First-principles data

Formula	Space group	observed	Method	Remark	Result
triclinic K8Ni2Mo3O16	P1, No. 1	-	r2SCAN+U	the magnetic order is undecided	largest atomic magnetic moment 0.83 Bohr magnetons; magnetization 0.04 T; energy gain of the FM state over the most stable alternative spin configuration 0.0 meV per magnetic atom
hexagonal VO	P-62m, No. 189	-	hybrid DFT (HSE06)	-	largest atomic magnetic moment 1.97 Bohr magnetons; magnetization 0.00 T
monoclinic Ba3Co3O8	C2/c, No. 15	-	r2SCAN+U	-	largest atomic magnetic moment 2.90 Bohr magnetons; magnetization 0.39 T; energy gain of the FM state over the most stable alternative spin configuration -181 meV per magnetic atom
trigonal CuInF6	P-31c, No. 163	-	DFT (r2SCAN)	the magnetic order is undecided	largest atomic magnetic moment 1.24 Bohr magnetons; magnetization 0.00 T; energy gain of the FM state over the most stable alternative spin configuration -3 meV per magnetic atom
cubic CoGa2O4	Fd-3m, No. 227	-	r2SCAN+U	-	largest atomic magnetic moment 2.52 Bohr magnetons; magnetization 0.00 T; energy gain of the FM state over the most stable alternative spin configuration -9 meV per magnetic atom
NaGeOsO5	C2/c	-	r2SCAN+rVV10	-	largest atomic magnetic moment 1.11 Bohr magnetons; magnetization 0.00 T; energy gain of the FM state over the most stable alternative spin configuration -205 meV per magnetic atom
Mg3Mn2Cr2Se7	C2/m	-	r2SCAN+rVV10	-	largest atomic magnetic moment 4.35 Bohr magnetons; magnetization 0.00 T; magnitude of the spin polarisation P at the Fermi energy 0.0 %; energy gain of the FM state over the most stable alternative spin configuration -22 meV per magnetic atom
tetragonal TlBiFe2O5	P4/mmm, No. 123	-	r2SCAN+rVV10	-	largest atomic magnetic moment 3.56 Bohr magnetons; magnetization 0.00 T; energy gain of the FM state over the most stable alternative spin configuration -388.3 meV per magnetic atom
trigonal MgNiO(OH)F	P3m1, No. 156	-	r2SCAN+U	the magnetic order is undecided	largest atomic magnetic moment 1.68 Bohr magnetons; magnetization 0.13 T; energy gain of the FM state over the most stable alternative spin configuration -65 meV per magnetic atom
tetragonal LaMnGa	P4/nmm, No. 129	-	DFT (r2SCAN)	-	largest atomic magnetic moment 3.96 Bohr magnetons; magnetization 0.00 T; magnitude of the spin polarisation P at the Fermi energy 0.0 %; energy gain of the FM state over the most stable alternative spin configuration -87 meV per magnetic atom
tetragonal VKrF4	P4/mbm, No. 127	-	r2SCAN+rVV10	-	largest atomic magnetic moment 0.74 Bohr magnetons; magnetization 0.00 T; energy gain of the FM state over the most stable alternative spin configuration -13.8 meV per magnetic atom
TaMnSi	P-62m	-	DFT (r2SCAN)	-	largest atomic magnetic moment 2.56 Bohr magnetons; magnetization 0.00 T; magnitude of the spin polarisation P at the Fermi energy 0.0 %; energy gain of the FM state over the most stable alternative spin configuration -138 meV per magnetic atom
orthorhombic Li2CrCl2F2	Fdd2, No. 43	-	r2SCAN+U	-	largest atomic magnetic moment 3.04 Bohr magnetons; magnetization 0.00 T; energy gain of the FM state over the most stable alternative spin configuration -3.5 meV per magnetic atom
triclinic Zr4FeAl3	P1, No. 1	-	DFT (r2SCAN)	-	largest atomic magnetic moment 2.68 Bohr magnetons; magnetization 0.00 T; magnitude of the spin polarisation P at the Fermi energy 0.0 %; energy gain of the FM state over the most stable alternative spin configuration -37 meV per magnetic atom
tetragonal CeRhAl4Si2	P4/mmm, No. 123	ordered moment 1.14 μB (tetragonal KCu4S3 type, for Ce, 3.2 K, neutron powder diffraction)	DFT (PBE)	-	largest atomic magnetic moment 0.58 Bohr magnetons; magnetization 0.00 T; magnitude of the spin polarisation P at the Fermi energy 0.0 %; energy gain of the FM state over the most stable alternative spin configuration -6 meV per magnetic atom
monoclinic CoB2O4	P21/c, No. 14	-	r2SCAN+U	-	largest atomic magnetic moment 2.57 Bohr magnetons; magnetization 0.00 T; energy gain of the FM state over the most stable alternative spin configuration -2.1 meV per magnetic atom
TiNiGeSb	P4/nmm	-	r2SCAN+rVV10	the magnetic order is undecided	largest atomic magnetic moment 0.22 Bohr magnetons; magnetization 0.00 T; magnitude of the spin polarisation P at the Fermi energy 0.0 %; energy gain of the FM state over the most stable alternative spin configuration -2 meV per magnetic atom
monoclinic Th2Fe2Si2C	C2/m, No. 12	-	DFT (r2SCAN)	-	largest atomic magnetic moment 1.53 Bohr magnetons; magnetization 0.00 T; magnitude of the spin polarisation P at the Fermi energy 0.0 %; energy gain of the FM state over the most stable alternative spin configuration -68 meV per magnetic atom
orthorhombic KNiO2	Ima2, No. 46	-	r2SCAN+U	-	largest atomic magnetic moment 1.80 Bohr magnetons; magnetization 0.00 T; energy gain of the FM state over the most stable alternative spin configuration -241 meV per magnetic atom
orthorhombic Cs2VI2Cl3	Cmmm, No. 65	-	r2SCAN+U+rVV10	-	largest atomic magnetic moment 1.81 Bohr magnetons; magnetization 0.00 T; energy gain of the FM state over the most stable alternative spin configuration -11 meV per magnetic atom
rhombohedral La3Al	R-3m, No. 166	-	DFT (r2SCAN)	the magnetic order is undecided	largest atomic magnetic moment 0.19 Bohr magnetons; magnetization 0.06 T; magnitude of the spin polarisation P at the Fermi energy 9 %; energy gain of the FM state over the most stable alternative spin configuration 0.7 meV per magnetic atom
MnZrF6	R-3	-	DFT (r2SCAN)	-	largest atomic magnetic moment 4.25 Bohr magnetons; magnetization 0.00 T; energy gain of the FM state over the most stable alternative spin configuration -1 meV per magnetic atom
triclinic ScVCl2F4	P1, No. 1	-	r2SCAN+U	the magnetic order is undecided	largest atomic magnetic moment 1.53 Bohr magnetons; magnetization 0.18 T; energy gain of the FM state over the most stable alternative spin configuration 0.0 meV per magnetic atom
tetragonal LiV3O4	I4/mmm, No. 139	-	hybrid DFT (HSE06)	-	largest atomic magnetic moment 1.99 Bohr magnetons; magnetization 0.00 T; energy gain of the FM state over the most stable alternative spin configuration -262 meV per magnetic atom